Computed values

h-BN (P6_3/mmc); r2SCAN+rVV10; volume: 9 Å³/atom; vs experiment: volume 9.04 Å³/atom (diffraction)
Ir (Fm-3m), Co migration by the vacancy mechanism, fcc, on Ir's site, paired with a vacancy of Ir; DFT-r2SCAN; migration barrier (in all three dimensions): 2.22 eV; top of the highest hop in which the guest moves: 1.12 eV; activation energy of diffusion: 3.99 eV; vacancy formation energy: 1.58 eV; solute-vacancy binding energy (positive if they attract): -0.20 eV
La2PdPt3As4 (P-4m2); DFT-r2SCAN; mean Bader charge (La): 1.68 e; mean Bader charge (Pd): -0.35 e; mean Bader charge (Pt): -0.80 e; mean Bader charge (As): -0.15 e
Sc2TiPd3 (Cmmm); DFT-r2SCAN; colour CIELAB (L*): 69; colour CIELAB (a*): 12; colour CIELAB (b*): 6; colour CIELAB (C*): 14
rhombohedral molybdenum disulfide (0001)/thallium bromide (110) heterojunction; r2SCAN+rVV10 with HSE06 band edges; valence offset (film less substrate): 0.01 eV
La2Mg4CoPd (Amm2); DFT-r2SCAN (remark: metallic, and in good metals electrons carry most of the heat); bulk over shear modulus: 1.97; longitudinal sound speed: 4.20 km/s; transverse sound speed: 2.31 km/s; mean sound speed: 2.58 km/s; Debye temperature: 268 K; minimum lattice thermal conductivity: 0.60 W/(m K)
Cd4BeTe5(100) (I-4); r2SCAN+rVV10; surface energy: 0.5 J/m2
C16H32CoN2O16P4 (P-1); r2SCAN+rVV10; other spins edge below the valence band top: 0.99 eV; other spins edge above the conduction band bottom: 1.32 eV
Ti6Pd5Al (Immm); DFT-r2SCAN; field gradient Vzz (Al): -1.53 ×10²¹ V/m²; field gradient's asymmetry (Al): 0.05; quadrupole coupling size (Al): 5.43 MHz; highest NQR line (Al): 1.63 MHz
Sr3In2P4 (Pnnm), phosphorus interstitial; r2SCAN+rVV10 with HSE06 band edges; transition level above valence band (+1/0): 0.51 eV; transition level below conduction band (+1/0): 0.82 eV; transition level above valence band (0/-1): 0.97 eV; transition level below conduction band (0/-1): 0.36 eV
VMoMnFeAl (R3m); DFT-r2SCAN; quadrupole coupling size (Mo): 0.227 MHz; highest NQR line (Mo): 0.068 MHz; field gradient Vzz (Mn): -2.38 ×10²¹ V/m²; field gradient's asymmetry (Mn): 0.00; quadrupole coupling size (Mn): 19.0 MHz; highest NQR line (Mn): 5.70 MHz
Ba2MnO4(001) (Pnma); DFT-r2SCAN; surface energy: 0.5 J/m2